## CrCoRh6 in P4/mmm
DFT-r2SCAN results
average QTAIM atomic volume of Cr: 9.4 Å^3
average QTAIM atomic volume of Co: 10.2 Å^3
average QTAIM atomic volume of Rh: 14.6 Å^3

## rutile titanium dioxide, chlorine hopping between interstitial positions, singly positive
RPA+ on HSE06's orbitals results
remark: r2SCAN's value in the smaller cell, where this and the later corrections are taken, differs from the larger cell's by 0.20 eV; this method missed its lab check
[0 0 1] migration barrier: 1.05 eV

## BaCuTeF in P4/nmm, r²SCAN-relaxed geometry
DFT-HSE06 results
calculated energy band gap: 1.9 eV
measured: band gap = 2.3 eV (298 K, bulk sample)

## MoCu in Pmmn, same cell size and shape as TaCu
rSCAN results
DOS within ~0.2 eV of EF: 0.774 states/eV per atom
Fermi-surface average of vF: 3.622 10⁵ m/s

## BaCuAs in P63/mmc
HSE06+SOC results
undoped a-axis Seebeck coefficient at 300 K: 85 μV/K
undoped a-axis Seebeck coefficient at 600 K: 54 μV/K
undoped a-axis Seebeck coefficient at 900 K: 55 μV/K
undoped c-axis Seebeck coefficient at 300 K: -158 μV/K
undoped c-axis Seebeck coefficient at 600 K: -127 μV/K
undoped c-axis Seebeck coefficient at 900 K: -117 μV/K

## MgZnSe2 in I-42d, Se vacancy
r2SCAN+rVV10 with HSE06 band edges results
zero-phonon line for electron capture in charge state +1: 1.67 eV
relaxation energy for electron capture in charge state +1: 1.17 eV
average phonon energy ⟨ħω⟩ for electron trapping at a defect of charge +1: 16 meV
S (Huang–Rhys, lower bound) for e⁻ capture at q = +1: 75.1
classical energy barrier to non-radiative electron capture by the defect in charge state +1: 0.05 eV

## C10H10Cl4N2Pt in C2/m, under 1.5 GPa pressure
r2SCAN+D3(BJ) results
maximum first-shell H–neighbour separation r_max: 1.081 Å
change in cell volume: -6.157 %

## BaRh2Si9 in C2/c
r2SCAN+SOC results
remark: The undoped crystal's own electrons and holes change the coefficient by 10 μV/K or more up to 10¹⁹ per cm³ at 300 K, up to 10²⁰ at 600 K and up to 10²⁰ at 900 K, and the second set's often at heavier doping and lower temperature too. Those values hang on the gap, and on giving electrons and holes the same relaxation time. HSE06 gives these bands a gap of 0.33 eV
σ/τ at zero doping and T = 300 K: 0.22 ×10¹⁸ per Ω m s
σ/τ at zero doping and T = 600 K: 2.2 ×10¹⁸ per Ω m s
σ/τ at zero doping and T = 900 K: 5.6 ×10¹⁸ per Ω m s

## Pb2ZnF6 in I4/mmm
DFT-PBEsol results
calculated direct gap Eg,dir: 4.008 eV

## Ag3AuSe2 in R32
DFT-HSE06 results
calculated direct band gap: 1.19 eV
calculated SOC-corrected band gap: 0.53 eV
calculated minimum direct band gap with spin-orbit coupling: 1.16 eV
measured: Ag3AuSe2 (I4132): band gap = 0.9 eV (powder, diffuse reflectance)

## Ti2Ni4ZnAl in P-3m1, uniaxial [1-100] strain of -2.4%
PET-OMat-S (machine-learned potential) results
strain-induced change in total energy: 4.098 meV/atom
σ (uniaxial, tension positive): -4.211 GPa

## ZnNiTe3O8 in C2
r2SCAN+U results
G: 29.9 GPa
Young's modulus of elasticity: 76.0 GPa
Poisson coefficient: 0.27
crystal density: 5.61 g/cm³
inverse volume compressibility: 55.5 GPa
universal anisotropy index (5G_V/GR + KV/KR − 6): 0.47

## LaAuSi in P-6m2
DFT-r2SCAN results
spectral position of the reflectivity minimum: 610 nm
reflectance R(λ_dip): 35 %

## akimotoite (MgSiO3) in R-3
PBE0 results
rigidity modulus μ of the isotropic aggregate: 133 GPa
effective isotropic Young modulus Y: 330 GPa
aggregate Poisson's ratio: 0.242
elastic constant C11: 468 GPa
elastic constant C12: 156 GPa
elastic constant C13: 80.6 GPa
measured: shear modulus = 132 GPa (ilmenite, 298 K, Voigt-Reuss-Hill average), Poisson's ratio = 0.24 (akimotoite), C11 = 472 GPa (ilmenite structure, 298 K), C12 = 168 GPa (ilmenite structure, 298 K), C13 = 70 GPa (ilmenite, single crystal); MgSiO3 (phase not stated): Young's modulus = 90 GPa (ceramic)

## cubic CeO2(110)/tetragonal CuGaS2(110)
r2SCAN+rVV10 with HSE06 band edges results
Ev(film) - Ev(substrate): -2.20 eV
Ec(film) - Ec(substrate): -0.911 eV

## CaAgSbTe3 in P2_1/m, tellurium self-interstitial (Te_{i})
DFT-HSE06 results
(2+/0) transition level above the valence band: 0.49 eV
(2+/0) transition level below the conduction band: 0.73 eV
(0/2−) transition level above the valence band: 0.93 eV
(0/2−) transition level below the conduction band: 0.28 eV